## magnesium aluminate (space group R3m), uniaxial [11$\bar{2}$0] strain of -1.2%
PET-OMat-S (machine-learned potential) results
volume: 9.7 Å³ per atom
observed: unstrained MgAl2O4 (Fd-3m): volume 9.42 Å³/atom (diffraction)

## Bi$_{7}$Nb$_{3}$O$_{18}$ (space group P1), bismuth self-interstitial (Bi$_{\mathrm{i}}$)
r2SCAN with HSE06 band edges results
remark: further charges may be stable
transition level above valence band (+3/+1): 2.76 eV
transition level below conduction band (+3/+1): 0.50 eV